{"compound": "LiB2PO6", "space_group": "C2/c", "method": "r²SCAN", "volume [Å³ per atom]": 9}
{"compound": "C₂₀H₁₄N₄", "space_group": "P1̄, no. 2", "system": "pressurized to 3 GPa", "method": "PET-MAD-S 1.6+D3(BJ) (machine-learned potential)", "volume [Å³ per atom]": 8}
{"compound": "AsCdClSe₂", "space_group": "C2/m, no. 12", "method": "r²SCAN+rVV10", "volume [Å³ per atom]": 25}
{"compound": "O₁₁V₂W₂", "space_group": "P1̄, no. 2", "method": "r²SCAN+U", "volume [Å³ per atom]": 13}
{"compound": "Au₄Ge₂La", "space_group": "Cmmm, no. 65", "method": "r²SCAN", "volume [Å³ per atom]": 20}
{"compound": "cesium hexabromotungstate(IV) (Cs₂WBr₆)", "space_group": "Fm3̄m, no. 225", "method": "GGA-PBEsol", "remark": "doubtful: a missing or small moment may come from starting with too little spin, or none", "volume [Å³ per atom]": 33, "expt.": "volume = 34.34 Å³/atom (diffraction)"}
{"compound": "Au₃PdPt₈", "space_group": "C2/m, no. 12", "method": "r²SCAN", "volume [Å³ per atom]": 16}
{"compound": "MgLi2SiSe4", "space_group": "I-42m", "method": "r²SCAN", "volume [Å³ per atom]": 23}
{"compound": "CuGa₂Mn₄", "space_group": "I4/mmm, no. 139", "method": "r²SCAN", "volume [Å³ per atom]": 14}
{"compound": "NiPtRu₂", "space_group": "Pmmm, no. 47", "method": "GGA-PBEsol", "volume [Å³ per atom]": 13}
{"compound": "Ca₃Se₄Zr", "space_group": "P3m1, no. 156", "method": "r²SCAN+rVV10", "volume [Å³ per atom]": 24}
{"compound": "Mo₃V₄", "space_group": "I4/mmm, no. 139", "method": "PET-OMAD-S (machine-learned potential)", "volume [Å³ per atom]": 14}
{"compound": "AsNa₂PS₄", "space_group": "P1, no. 1", "method": "LDA", "volume [Å³ per atom]": 21}
{"compound": "As₃BiRu₂", "space_group": "Pm, no. 6", "method": "PET-MAD-S 1.6 (machine-learned potential)", "volume [Å³ per atom]": 19}
{"compound": "Ca₆O₁₇P₄Ra", "space_group": "R3̄m, no. 166", "method": "r²SCAN", "volume [Å³ per atom]": 13}
{"compound": "Cl₈CsFe₂Pu", "space_group": "C2, no. 5", "method": "r²SCAN+U+rVV10", "volume [Å³ per atom]": 30}
{"compound": "C₄TaZr₃", "space_group": "Pm3̄m, no. 221", "method": "r²SCAN", "volume [Å³ per atom]": 12}
{"compound": "H₁₂Mn₂Na₃V₂", "space_group": "P4̄, no. 81", "method": "r²SCAN+rVV10", "volume [Å³ per atom]": 10}
{"compound": "InN", "space_group": "F-43m", "system": "-3% biaxial strain in the (110) plane", "method": "GFN1-xTB (tight binding)", "volume [Å³ per atom]": 17, "expt.": "unstrained InN (P63mc): volume = 15.39 Å³/atom (diffraction)"}
{"compound": "CaY2Po4", "space_group": "Cmcm", "method": "r²SCAN+rVV10", "volume [Å³ per atom]": 35}
{"compound": "NiCmO₃", "space_group": "Pnma, no. 62", "method": "r²SCAN+U", "volume [Å³ per atom]": 11}
{"compound": "Co₄Ti₃Zr₂", "space_group": "P2₁/c, no. 14", "method": "r²SCAN", "volume [Å³ per atom]": 15}
{"compound": "SrNH", "space_group": "Pnma", "method": "r²SCAN+rVV10", "volume [Å³ per atom]": 14}
{"compound": "AgCu₂", "space_group": "P3̄m1, no. 164", "method": "r²SCAN", "volume [Å³ per atom]": 13}
{"compound": "Al2SbAs", "space_group": "P-4m2", "system": "4 + 4 superlattice", "method": "GGA-PBEsol", "volume [Å³ per atom]": 26}
{"compound": "CsF₆Rh", "space_group": "R3̄, no. 148", "method": "HSE", "volume [Å³ per atom]": 19}
{"compound": "D022 TaPt3", "space_group": "I4/mmm", "method": "EAM (force field)", "volume [Å³ per atom]": 16, "expt.": "TaPt3 (Pmmn): volume = 15.39 Å³/atom (diffraction)"}
{"compound": "Au₂Pd₁₅Sr₂", "space_group": "R3̄m, no. 166", "method": "r²SCAN", "volume [Å³ per atom]": 17}
{"compound": "Sc₂Te₁.₅Se₁.₅", "space_group": "Fddd, no. 70", "system": "substitutionally disordered alloy", "method": "r²SCAN+rVV10", "volume [Å³ per atom]": 27}
{"compound": "PSb₃Sn₂Zn₂", "space_group": "C2, no. 5", "method": "r²SCAN", "volume [Å³ per atom]": 29}
{"compound": "IrLaPd", "space_group": "Imma, no. 74", "system": "+1.5% (001) biaxial strain", "method": "HSE", "volume [Å³ per atom]": 19}
{"compound": "Fe₂GaNi₉", "space_group": "P4/mmm, no. 123", "method": "r²SCAN", "volume [Å³ per atom]": 11}